{"compound": "InGa5", "space_group": "P4/mmm", "method": "r2SCAN meta-GGA", "principal EFG component V_zz at the In site [×10²¹ V/m²]": 2.72, "EFG asymmetry parameter η at the In site": 0.00, "magnitude of e²qQ/h at the In site [MHz]": 50.7, "highest ν_NQR(In) [MHz]": 8.45}
{"compound": "Li4Al3Si3O12Cl", "space_group": "P-43n", "method": "r2SCAN meta-GGA", "remark": "signs depend on the cell's orientation", "piezoelectric matrix element d14 (strain-charge form) [pC/N]": 4.5}
{"compound": "PtAs2", "space_group": "No. 205", "method": "r2SCAN meta-GGA", "bulk modulus [GPa]": 153, "experiment": "bulk modulus 224 GPa (cubic pyrite, powder, synchrotron X-ray diffraction in diamond anvil cell)"}
{"compound": "NbIrCo", "space_group": "P63/mmc", "method": "optB86b-vdW", "D(E) averaged from about 0.2 eV below to about 0.2 eV above E_F [states/eV per atom]": 0.815}
{"compound": "In4IrBa", "space_group": "No. 51", "method": "r2SCAN meta-GGA", "bulk modulus [GPa]": 55}
{"compound": "CuRuO3", "space_group": "No. 148", "method": "DFT (PBEsol)", "remark": "without LO-TO splitting", "highest Γ-point phonon frequency [cm-1]": 581}
{"compound": "Sn12Pt4Ca", "space_group": "No. 204", "method": "r2SCAN meta-GGA", "ΔH_f [eV/atom]": -0.39}
{"compound": "YMoN3", "space_group": "Cmcm", "system": "at 600 K", "method": "r2SCAN meta-GGA", "phonon frequency at which cumulative κ_lat reaches 50% of the total [cm-1]": 87, "phonon frequency at which cumulative κ_lat reaches 90% of the total [cm-1]": 337}
{"compound": "RuLaB4", "space_group": "No. 55", "method": "r2SCAN meta-GGA", "abs. cross section per particle volume (small sphere in water, 400–700 nm) [μm²/μm³]": 9.5, "abs. cross section per particle volume (small sphere in water, 700–1350 nm) [μm²/μm³]": 4.5}
{"compound": "Ni3Mg2Sb", "space_group": "No. 166", "method": "r2SCAN meta-GGA", "remark": "metallic, and in good metals electrons carry most of the heat", "K/G": 1.97, "v_l [km s⁻¹]": 5.58, "transverse acoustic velocity [km s⁻¹]": 3.07, "average sound velocity [km s⁻¹]": 3.42, "θ_Debye [K]": 414, "minimum lattice thermal conductivity [W/mK]": 1.1}
{"compound": "Nb2SnO6", "space_group": "No. 160", "method": "r2SCAN meta-GGA", "remark": "signs depend on the cell's orientation", "nonlinear optical coefficient d33 [pm/V]": 23.1, "nonlinear optical coefficient d31 [pm/V]": 6.56, "nonlinear optical coefficient d22 [pm/V]": -2.67}
{"compound": "rhombohedral MgPdF6(01-12) on top of orthorhombic Ag2GeO3(010)", "method": "r2SCAN+rVV10", "ideal work of separation (W_sep) [J/m²]": 0.75, "shortest distance across the interface [Å]": 2.03, "interface dipole barrier [eV]": 1.41}
{"compound": "HfTl2Br6", "space_group": "No. 148", "method": "r2SCAN+rVV10", "m_e* [m0]": 1.90}
{"compound": "monoclinic VLaO4", "system": "oxygen-site vacancy (v_O), site 4e at 0.39 0.22 0.12", "method": "r2SCAN with HSE06 band edges", "remark": "further charges may be stable", "free-to-bound emission linewidth at 300 K (hole capture in charge state +1) [eV]": 0.65}
{"compound": "HfTiFe", "space_group": "Imma", "method": "r2SCAN+SOC", "m_orb(Fe) for M ∥ b [μB]": 0.042}
{"compound": "Zr2SiP3", "space_group": "No. 115", "method": "r2SCAN meta-GGA", "Zr 4d electron count per atom (filled states)": 3.1, "centroid of the occupied Zr 4d PDOS (E_F = 0) [eV]": -2.95, "Si 3p electron count per atom (filled states)": 2.7, "P 3p electron count per atom (filled states)": 3.6, "centroid of the occupied P 3p PDOS (E_F = 0) [eV]": -3.22}